Computed values

r²SCAN gives Al5Sc4Y (space group No. 123) a number of 4d electrons per yttrium atom in filled states of 2.3, an occupied Y 4d band centre relative to EF of -2.18 eV, a number of 3d electrons per scandium atom in filled states of 2.0, an occupied Sc 3d band centre relative to EF of -1.92 eV, a number of 3p electrons per aluminum atom in filled states of 2.3 and an occupied Al 3p band centre relative to EF of -2.69 eV.
r²SCAN predicts that ZnNi4Y (space group No. 216) has a bulk modulus B of 151 GPa.
PBEsol predicts that ordered Ga0.5Al0.5N (space group No. 123) (-1.5% axial strain in the [100] direction) has a strain energy per atom of 3.063 meV/atom and a uniaxial stress (tension positive) of -7.342 GPa.
LAK predicts that Zn2CaP2 (space group No. 164) has a mean atomic volume of 19.6 A^3/atom. In the lab, Zn2CaP2 (P-3m1) shows a volume of 19.31 Å³/atom (diffraction).
r²SCAN gives NiErSi3 (space group No. 65) a R(450 nm) of 51 %, a R(550 nm) of 51 %, a R(633 nm) of 50 % and a R(650 nm) of 50 %.
r²SCAN+U gives RhCu2BaF8 (space group No. 12) a ρλ along the worst axis of 431 ×10⁻¹⁶ Ω m² and a spin polarization P of the electric current of -100 %.
r²SCAN predicts that Ca2GaIrO6 (space group P21/c) has a square root of the per-axis mean-square displacement (MSD) of Ca at 0 K of 0.048 Å, a square root of the per-axis mean-square displacement (MSD) of Ga at 0 K of 0.036 Å, a square root of the per-axis mean-square displacement (MSD) of Ir at 0 K of 0.025 Å and a square root of the per-axis mean-square displacement (MSD) of O at 0 K of 0.056 Å.
r²SCAN+rVV10 predicts that the (100) surface of CdSb2 (space group I4122) (ending in half a plane of Cd over Sb, from the bulk band edges) has a valence band maximum below the vacuum level of 4.64 eV.
vdW-DF gives CoTeBr (space group No. 59) a net magnetic moment μ of 0.00 μB/atom.
r²SCAN shifted to the HSE06 gap predicts that TlGaSiO4 (space group P63) has a static index of refraction (electronic only) of 1.81, an ε∞ of 3.26, a n(589 nm) of 1.84, a birefringence in the long-wavelength limit of 0.020, a birefringence at a wavelength of 589 nm of 0.023 and a reciprocal dispersive power of 34.
r²SCAN gives Cu2RhIr4 (space group No. 71) an avg. distance from Ir to its 12 NNs of 2.671 Å.
r²SCAN+rVV10 with HSE06 band edges predicts that Se vacancy in AgMg2AlSe4 (space group I-42m) has an unpaired-spin count for q = +2 of 0.00, an unpaired-spin count for q = 0 of 0.00 and an unpaired-spin count for q = -1 of 1.
r²SCAN gives Sr2OTe (space group No. 129) a net magnetic moment μ of 0.00 μB/atom.
r²SCAN predicts that Hf2YB6 (space group No. 191) has an electric field gradient Vzz at Y of 2.07 ×10²¹ V/m², an EFG asymmetry parameter η at the Y site of 0.00, an electric field gradient Vzz at Hf of 10.1 ×10²¹ V/m², an EFG asymmetry parameter η at the Hf site of 0.00, an unsigned quadrupole coupling constant (QCC) of Hf of 820 MHz and a highest pure quadrupole resonance frequency of hafnium of 176 MHz.
r²SCAN+U predicts that Ba6Cr5VO24 (space group P21/m) (remark: the magnetic order is undecided) has a net magnetic moment μ of 0.03 μB/atom.
r²SCAN gives Ti3P (space group No. 86) an elongation of the equilibrium crystal habit of 1, an equilibrium crystal shape (ECS) flatness of 1, a largest {hkl} Wulff area fraction of 20 %, a ⟨γ⟩_Wulff of 2.13 J/m^2, an energy of formation for a particle 5 nanometres in size of -0.674 eV per atom and an ECS sphericity of 0.97.